Crystal  Space group  Case  Functional  Result  lab value
monoclinic Ge3 Mg2 Rh2  C2/m, #12  -  r2SCAN  mean Mg Bader volume 6.3 Å³; mean Rh Bader volume 23.3 Å³; mean Ge Bader volume 19.0 Å³  -
cubic CrN (100) deposited on tetragonal Hg2GeSe4 (001)  -  -  r2SCAN+rVV10  work of separation 0.715 J/m^2; shortest interfacial contact distance 2.49 angstrom; interface dipole -0.554 eV  -
orthorhombic Cu11 Ga1  Cmmm, #65  -  r2SCAN  incompressibility 158 GPa  -
monoclinic MnWO4 (manganese(II) tungstate)  P2/c, #13  -  RPBE  unit-cell parameter a 4.869 angstrom; unit-cell edge length b 5.933 angstrom; lattice parameter c 5.046 angstrom; lattice parameter β 91.32 deg  a = 4.824, b = 5.75, c = 4.99 Å (on the paper's own axes)
monoclinic IrF3 (iridium trifluoride)  C2/m, #12  -  HSE06  calculated electronic band gap 3.71 eV  -
orthorhombic C3 N1  Cmmm, #65  -  r2SCAN+rVV10  nitrogen electric field gradient (Vzz) -11.5 ×10²¹ V/m²; ηQ(N) 0.01; size of the N NMR quadrupolar coupling CQ 5.67 MHz; max. NQR freq. (N) 4.27 MHz  -
tetragonal Bi2 Ni1 Zr4  I4/mcm, #140  -  r2SCAN  interband imaginary permittivity ε″ at 0.5 eV 39; interband imaginary permittivity ε″ at 0.75 eV 49; interband imaginary permittivity ε″ at 1 eV 35; interband imaginary permittivity ε″ at 1.25 eV 32; interband imaginary permittivity ε″ at 1.5 eV 27; interband imaginary permittivity ε″ at 2 eV 16  -
HfZrSnSe6  R-3  R-3 order with 100% unlike pairs  r2SCAN+D3(BJ)  relative energy E_rel (reference: R3 ordering) 0.098 meV atom⁻¹  -